r2SCAN+U predicts that Ca2TiTaO6 [P21/m] has a computed minimum direct band gap of 0.98 eV and a computed Eg (with SOC) of 0.87 eV.
DFT-HSE06 predicts that NASICON-type AgTi2(PO4)3 has an ion-clamped dielectric constant of 3.42, a refractive index of 1.85, a birefringence of 0.049, a below-gap reflectance of 0.089 and an electronic contribution to the polarizability of 24.7 Å³ per formula unit.
GW (G0W0 from r2SCAN) gives Cd3ZnSe4 [P-43m] a computed minimum direct band gap of 1.89 eV, a VBM quasiparticle weight Z of 0.77, a QP weight at the CBM of 0.81, a computed Eg (with SOC) of 1.77 eV and a computed direct band gap with SOC of 1.77 eV.
DFT-r2SCAN gives MgRh3B [Amm2] a magnitude of the B quadrupole coupling constant of 0.285 MHz and a highest B NQR frequency of 0.144 MHz.
DFT-r2SCAN predicts that Ce2Rh3Bi5 [Cmc21] has a Ce 5d projected DOS at the Fermi level (states/eV per Ce atom) of 0.27, a Ce 4f projected DOS at the Fermi level (states/eV per Ce atom) of 0.46, a Rh 4d projected DOS at the Fermi level (states/eV per Rh atom) of 0.41, a Bi 6s projected DOS at the Fermi level (states/eV per Bi atom) of 0.053 and a Bi 6p projected DOS at the Fermi level (states/eV per Bi atom) of 0.27.
r2SCAN, harmonic predicts that Rb2LiGaF6 [Fm-3m] (element: Li) has a one-dimensional root-mean-square displacement of lithium at 298 K from r2SCAN of 0.220 Å.
DFT-r2SCAN gives HfSe [P63/mmc] a cell volume per atom of 19 A^3/atom.
DFT-PBEsol predicts that NbMoRuCo [F-43m] has an average Fermi velocity of 1.929 10⁵ m/s and a near-EF spin polarization of -30.78 %.
r2SCAN+rVV10 with HSE06 band edges predicts that P21/c MoO2(010) on R-3c Al2O3(0001) (remark: this method failed a lab check: a barrier's change between two metals on one substrate) has an n-type Schottky barrier height of 6.60 eV and a p-type Schottky barrier height of 1.59 eV.
r2SCAN+U gives TbMn2O5 [Pbam] a total magnetic moment μ_tot excluding 4f electrons of 0.00 μB per formula unit.
DFT-r2SCAN predicts that K3AuO2 [Ibam] (on the lattice of K3AgO2) has a lowest q = 0 optical phonon frequency ν_opt (minus sign if imaginary) of 56.14 1/cm.
DFT-r2SCAN predicts that Mo2FeB2 [P4/mbm] has a cell volume per atom of 11 A^3/atom. In experiments on Mo2FeB2 (P4/mbm), the volume is 10.60 Å³/atom (diffraction).
DFT-r2SCAN predicts that ZrOsB4 [Pbam] has a total magnetic moment per atom of 0.0 μB per atom.
DFT-r2SCAN gives K2ScTlBr6 [R3] (remark: doubtful: it includes the strain energy of another functional's geometry) a ΔEf of -1.9 eV per atom.
DFT-HSE06 gives C15H6BrF4N [P-1] a computed minimum direct band gap of 2.86 eV and a computed Eg (with SOC) of 2.86 eV.
optB88-vdW gives MgRuNiAl [F-43m] a D(E) averaged from about 0.2 eV below to about 0.2 eV above EF of 0.393 states/eV per atom and an average Fermi velocity of 5.917 10⁵ m/s.
r2SCAN shifted to the HSE06 gap gives cryolite (Na3AlF6) a photon energy hν at the 1 per micron onset of direct absorption of 9.63 eV, a computed offset of the absorption onset above the band gap of 0.27 eV, a photon energy hν at the 10 per micron onset of direct absorption of 9.98 eV, an optical absorption coefficient for vertical transitions at a wavelength of 589 nm of 0.00 per μm and an ideal solar cell efficiency for a 0.5 μm thick absorber with direct absorption only of 0.0 %.
DFT-r2SCAN predicts that Ti6Al3C2N [P6322] (-0.75% biaxial strain in the (0001) plane) has an a-axis length of 5.225 Å, a unit cell dimension c of 13.66 Å, a crystallographic density Dx of 4.176 g/cm³, a mean nearest-neighbour (NN) spacing of 2.275 Å, a min. Al–1NN distance of 2.849 Å and a longest Al bond length in the first coordination shell of 3.018 Å.
HSE06 + SOC predicts that 1T-HfS2 has a Seebeck coefficient α at 900 K without doping of -178 μV K⁻¹.
r2SCAN with HSE06 band edges predicts that interstitial H in ZnBe2S3 [Fdd2] (in the growth that favours it most) has an E_f(q = +1, EF = E_VBM) of 0.42 eV, an E_f(q = 0, EF = E_VBM) of 3.18 eV and an E_f(q = -1, EF = E_VBM) of 4.98 eV.
rMS-RPBEl gives Sc3Ti3Ru2Al4 [I4/mmm] (+6.75% shear strain between [100] and [001]) a computed energy gap of 0.0 eV.
r2SCAN+U gives U2O2Cl4F [Cmmm] an energy above the ground-state hull of 35 meV/atom and a crystallographic density Dx of 5.10 g/cm³.
r2SCAN+U gives Rb2Co3AcF12 [R-3] a ΔEf of -3.0 eV per atom.
DFT-r2SCAN gives Hf4AlP [P4/mcc] a D(E) averaged from about 0.4 eV below to about 0.4 eV above EF of 0.561 states/eV per atom.
DFT-HSE06 gives MnCN2 [R-3m] (temperature: 300) a 4-phonon scattering normalised by total scattering for heat-transporting modes at 300 K (phonon Boltzmann equation, HSE06 hybrid DFT) of 23.0 % and a MFP below which phonons contribute 50% of κ_lat at 300 K (HSE06, BTE) of 12.1 nm.
r2SCAN with HSE06 band edges predicts that a vacancy on the Se sublattice (VSe) in Cu2SiSeS2 [Imm2] (remark: further charges may be stable) has a no. of unpaired e⁻ (charge -1) of 1 and a no. of unpaired e⁻ (charge -2) of 0.00.
DFT-r2SCAN gives Cr5C2 [C2/c] a plasma energy ħω_p of 2.58 eV, a square root of the mean-square Fermi velocity of 1.99 ×10⁵ m/s, a resistivity–mean free path product (ρλ) of 15.7 ×10⁻¹⁶ Ω m², a smallest principal plasma frequency of 2.20 eV, a maximum plasma energy ħω_p of 2.89 eV and a best-axis ρλ of 12.6 ×10⁻¹⁶ Ω m².
DFT-r2SCAN predicts that EuAlSn [P63/mmc] has a ⟨q_Bader⟩(Eu) of 1.22 e, a ⟨q_Bader⟩(Al) of 0.57 e and a ⟨q_Bader⟩(Sn) of -1.79 e.
PBEsol+DMFT at 600 K with U = 13 eV and a fixed double counting, paramagnetic predicts that pyrite-type NiS2 [Pa-3] (u: 13.0, double counting: fixed, kelvin: 600) has a DMFT mass enhancement of 2.10, a Sommerfeld parameter γ per f.u. in dynamical mean-field theory (DMFT) of 8.6 mJ/(mol K²), a largest persistent on-site moment along one axis in the paramagnetic DMFT solution of 0.50 μ_B and a largest unscreened (instantaneous) local moment along one axis within DMFT of 1.11 μ_B.
DFT-r2SCAN gives Tl2RaGeTe4 [I-42m] a crystallographic density Dx of 6.89 g/cm³, a decomposition energy (negative if stable) of 19 meV/atom and a cohesive energy of the solid of 3.01 eV per atom.
r2SCAN+rVV10 predicts that C7H6FNO4 [C2/c] has a m*h,b of 9.0 m_0, a hole effective mass at 4° from the normal to the bc plane of 13 m_0 and an effective mass of holes at 4° to the c-axis of 28 m_0.
DFT-HSE06 gives Sr2YTaO6 [I4/m] a computed minimum direct band gap of 5.52 eV, a computed Eg (with SOC) of 5.39 eV and a computed direct band gap with SOC of 5.44 eV. Experiment gives Sr2YTaO6 (P21/c) a band gap of 4.7 eV (powder, diffuse reflectance).